crystal, space group, system, theory, result, experiment
CH3SiNO, Pnma, -, HSE06+D3, lattice constant a 7.978 Å; lattice constant b 6.502 Å; lattice constant c 7.114 Å; density 1.316 g/cm³; mean distance to the nearest neighbour 1.349 Å; shortest distance from N to its first shell of neighbours 1.191 Å, "a = 7.96, b = 6.52, c = 7.1 Å (single crystal, 138 K, single-crystal X-ray diffraction, on the paper's own axes)"
Nb11W, Immm, at 10 GPa, r²SCAN, lattice constant a 4.577 Å; lattice constant b 9.140 Å; lattice constant c 9.721 Å; density 9.848 g/cm³; mean distance to the nearest neighbour 2.780 Å; shortest distance from W to its first shell of neighbours 2.766 Å, -
Sn5Ge4Si7, Pm, -, r²SCAN, lattice constant a 7.142 Å; lattice constant b 4.117 Å; lattice constant c 13.64 Å; β of the conventional cell 90.10 °, -
Li6Ba4TaNbN8, "C2, No. 5", -, PBEsol, lattice constant a 11.20 Å; lattice constant b 5.585 Å; lattice constant c 10.95 Å; density 5.420 g/cm³; mean distance to the nearest neighbour 2.145 Å; β of the conventional cell 119.1 °, -
VNi2Ga, "P4/mmm, No. 123", -, r²SCAN, lattice constant a 2.628 Å; lattice constant c 6.838 Å; density 8.369 g/cm³; mean distance to the nearest neighbour 2.510 Å; shortest distance between two atoms 2.495 Å, -
YI3, -, "La at the Y position in a sheet, 1 out of 8", HSE06, lattice constant a 7.734 Å; height between the outermost atoms 3.627 Å; mean distance from the doped site to its 6 nearest neighbours 3.169 Å; change in area per atom 1.634 %, -
CSi7, "P-4m2, No. 115", uniaxial strain ε = +1.5% along [110], r²SCAN, lattice constant a 3.670 Å; lattice constant c 10.39 Å; density 2.477 g/cm³; mean distance to the nearest neighbour 2.223 Å; shortest distance from C to its first shell of neighbours 2.083 Å; longest distance from C to its first shell of neighbours 2.083 Å, -
Ti2Sn, P63/mmc, "Er substituting for Sn, 25% Er", PBEsol, lattice constant a 4.702 Å; lattice constant c 5.685 Å; mean distance from the doped site to its 11 nearest neighbours 2.980 Å; change in volume per atom 2.544 %, -
Sr2Sb2O2S3, "C2/m, No. 12", -, r²SCAN, lattice constant a 13.00 Å; lattice constant b 3.905 Å; lattice constant c 9.479 Å; density 4.585 g/cm³; mean distance to the nearest neighbour 2.326 Å; β of the conventional cell 124.6 °, -
chalcopyrite ZnSiAs2, -, "Te at the Si position, 1 out of 10", r²SCAN, lattice constant a 5.636 Å; lattice constant c 11.10 Å; mean distance from the doped site to its 4 nearest neighbours 2.759 Å; change in volume per atom 2.735 %, -
PtMn, P4/mmm, +1.5% biaxial strain in the (110) plane, r²SCAN, lattice constant a 2.840 Å; lattice constant c 3.716 Å; density 13.86 g/cm³; mean distance to the nearest neighbour 2.713 Å; shortest distance from Pt to its first shell of neighbours 2.713 Å; longest distance from Pt to its first shell of neighbours 2.840 Å, "unstrained PtMn (L1_0, P4/mmm): a = 2.83, c = 3.665 Å (primitive tetragonal cell)"
CaC2-type LuC2, -, -, revPBE+D3, lattice constant a 3.527 Å; lattice constant c 6.010 Å, "a = 3.563, c = 5.964 Å (CaC2 type, 297 K, neutron diffraction)"
ReNiSn, "P-43m, No. 215", pressure: 15 GPa, r²SCAN, lattice constant a 5.716 Å; density 12.93 g/cm³; mean distance to the nearest neighbour 2.470 Å; shortest distance from Ni to its first shell of neighbours 2.460 Å; longest distance from Ni to its first shell of neighbours 2.490 Å; change in volume -7.287 %, -
Re3Ir, "Pm-3m, No. 221", -, r²SCAN, lattice constant a 3.874 Å; density 21.44 g/cm³; mean distance to the nearest neighbour 2.739 Å; shortest distance from Re to its first shell of neighbours 2.739 Å; longest distance from Re to its first shell of neighbours 2.739 Å, -
B2 RhGa, Pm-3m, -, revPBE+D3, lattice constant a 2.987 Å, a = 3.01 Å (CsCl type)
Hf2MoIn, "P4/mmm, No. 123", -, r²SCAN, lattice constant a 3.447 Å; lattice constant c 6.699 Å; density 11.85 g/cm³; mean distance to the nearest neighbour 2.911 Å; shortest distance between two atoms 2.862 Å, -